Computed values

rhodium monophosphide (No. 62) / r2SCAN / Bader partial charge averaged over Rh sites 0.02 e / Bader partial charge averaged over P sites -0.02 e
Fr3Y(AsO4)2 (No. 164) / HSE06 / computed bandgap 5.55 eV
non-crystalline Zr–O (33.3 at.% Zr and 66.7 at.% O), C at an interstitial site, mean of the individual site values / HSE06 (remark: this method failed its lab check; a learned potential made the glass) / (2+/4-) level relative to the valence band maximum 3.80 eV / (2+/4-) level's depth below the conduction band minimum 1.41 eV
In5Te6 (No. 12), neutral Te vacancy defect (site 2 of 2), supercell of 33 atoms, under indium-rich conditions / vdW-DF2 (remark: doubtful: it includes the strain energy of another functional's geometry) / defect formation enthalpy ΔHf 0.10 eV
Sr2GeAs2 (No. 14) / r2SCAN+rVV10 shifted to the HSE06 gap / static refractive index n(0) 3.28 / electronic dielectric constant 10.8 / 589 nm refractive index 3.55 / Δn (long-wavelength limit) 0.294 / birefringence at 589 nm 1.411 / direct optical absorption onset E_onset at 1 μm⁻¹ 1.33 eV
MnCr2Se2S2 (No. 216) / r2SCAN with spin–orbit coupling / Cr orbital magnetic moment (spin quantization axis along a) -0.013 μB / Se orbital magnetic moment (spin quantization axis along a) 0.004 μB
La3YPt4 (No. 2) / r2SCAN / elastic stiffness constant C44 30.1 GPa / elastic stiffness constant C55 27.4 GPa / elastic stiffness constant C66 18.8 GPa / elastic stiffness constant C14 -1.6 GPa / elastic stiffness constant C15 -4.5 GPa / elastic stiffness constant C16 -4.9 GPa
Li2PaUN4 (No. 119) / r2SCAN / Bader partial charge averaged over Li sites 0.88 e / Bader partial charge averaged over Pa sites 2.56 e / Bader partial charge averaged over U sites 2.41 e / Bader partial charge averaged over N sites -1.68 e
Mg3Au (No. 194) / r2SCAN / average atomic basin volume of magnesium from Bader analysis 7.8 Å^3 / average atomic basin volume of gold from Bader analysis 56.7 Å^3
O2F (Cm) / r2SCAN+rVV10 / mh* (17° from a*) 4.8 m₀ / b-axis hole effective mass 25 m₀ / hole effective mass at 17° from the c axis 29 m₀
Sc2Co (No. 139) / r2SCAN / ε′(633 nm) 2.8 / dielectric loss factor ε″ at 633 nm wavelength 20
Na2MnScTe4 (No. 10) / r2SCAN+rVV10 / magnetic moment at the Mn site 4.19 μB / magnetic moment at the Sc site 0.03 μB
C4H14Br2CoN2O6 (No. 14) / HSE06 / magnetization M 0.10 μB/atom
low-cristobalite aluminum orthophosphate (No. 20) / HSE06 / computed bandgap 7.46 eV; vs measured: AlPO4 (phase not stated): optical gap = 8.1 eV
hcp Co (P63/mmc) / HSEsol / Co spin moment 2.04 μB; vs measured: ordered moment = 1.71 μB (powder, for Co)
Li3Cr2TiO6 (P-1) / r2SCAN+U shifted to the HSE06 gap / static refractive index n(0) 2.09 / electronic dielectric constant 4.39 / 589 nm refractive index 2.19 / Δn (long-wavelength limit) 0.229 / birefringence at 589 nm 0.334 / direct optical absorption onset E_onset at 1 μm⁻¹ 2.37 eV